Simulation summary

Compound & Space group & Case & Method & Remark & Result & observed \\
\hline
Rb2TeO2F4 & - & (110)-cut slab, ~10 Å thick ({10-10} of the parent hexagonal lattice), outermost Rb replaced by Tl & TASK & - & calculated band gap 4.4 eV & - \\
VPdGa & P63/mmc, No. 194 & - & rMS-RPBEl & not the ground state; doubtful & volume 14 Å³ per atom & - \\
Y6Se2S3 & R-3m, No. 166 & - & DFT-r2SCAN & - & bulk modulus 81 GPa & - \\
(0001)-oriented AlB2-type ThNi2 surface & - & spin-unpolarized & DFT-r2SCAN & - & surface energy 1.6 J/m² & - \\
LaAg2Sn & P63/mmc & (10-10) surface, 12.4 Å film & DFT-PBEsol & - & work function 3.2 eV & - \\
SrBiF7 & P21/m & - & DFT-r2SCAN & - & electron effective mass 0.99 electron masses & - \\
cubic HfO2 & - & - & DFT-r2SCAN & - & magnetic moment 0.0 μB per atom & - \\
Al0.75Ga0.25N/Al0.625Ga0.375N interface, (10−10) orientation, at the in-plane lattice constant of AlN & - & - & HSE06 + SOC & this method failed a lab check: barrier for holes & hole barrier from the first layer into the second -0.128 eV & - \\
Ra2MgWO6 & Fm-3m & - & r2SCAN + SOC & - & valence spin splitting 0.00 meV; valence spin splitting coefficient α 0.00 eV Å; conduction spin splitting 0.00 meV; conduction spin splitting coefficient α 0.00 eV Å & - \\
(001)-oriented BaC8 surface & Fddd, No. 70 & top layer 8 C, then Ba & DFT-r2SCAN & - & work function 3.5 eV & - \\
VMnAl2 & P4/mmm, No. 123 & (001)-plane biaxial strain: -1.5% & DFT-PBEsol & - & magnetic moment 0.6 μB per atom & - \\
BaPdO(AsO4) & C2/c, No. 15 & - & DFT-r2SCAN & - & energy above hull 76 meV/atom; cohesive energy 4.55 eV/atom; density 5.37 g/cm³ & - \\
C12H12N2Te2 & P-1, No. 2 & under uniaxial strain of +2.4% in the [001] direction & r2SCAN+D3(BJ) & - & hole mass (harmonic mean over directions) 1.320 m_e & - \\
Co2RhS4 & Imma, No. 74 & - & DFT-r2SCAN & - & bulk over shear modulus 1.85; longitudinal sound speed 5.94 km/s; transverse sound speed 3.33 km/s; mean sound speed 3.71 km/s; Debye temperature 438 K; minimum lattice thermal conductivity 1.1 W/(m K) & - \\
Cr5Si3 & I4/mcm & - & MS2 & - & volume 12 Å³ per atom & volume 12.18 Å³/atom (diffraction) \\
CaPdAgGe2 & I-4m2, No. 119 & - & DFT-r2SCAN & - & volume 19 Å³ per atom & - \\
MnFe6Pt & Pmm2, No. 25 & - & BEEF-vdW & - & magnetic moment 2.4 μB per atom & - \\
Sr4MgSi2N6 & Fddd, No. 70 & at T = 300 K & DFT-r2SCAN & - & frequency below which heat is carried (50%) 89 cm-1; frequency below which heat is carried (90%) 382 cm-1 & - \\
Fe5CoIr6 & C2/m, No. 12 & - & DFT-r2SCAN & - & states at the Fermi level 0.56 per eV per atom & - \\
K5CuTeS2 & P4/mmm & - & DFT-HSE06 & - & calculated band gap 2.6 eV & - \\
TiWB & Cmcm, No. 63 & - & DFT-r2SCAN & - & interband ε2 (3 eV) 17; interband ε2 (5 eV) 16 & - \\
Hf2GeN & P63/mmc, No. 194 & - & DFT-r2SCAN & - & bulk modulus 181 GPa & - \\
Hf2ZrN & Immm, No. 71 & in the Hf2TiN lattice & DFT-HSE06 & - & density of states within about 0.2 eV of the Fermi level 0.361 states/eV per atom; mean Fermi velocity 5.190 10⁵ m/s & - \\
Ca2Pd3Au & R-3m & - & PET-OMat-S (machine-learned potential) & - & lowest optical phonon at the zone centre (negative if imaginary) 56.33 cm⁻¹ & - \\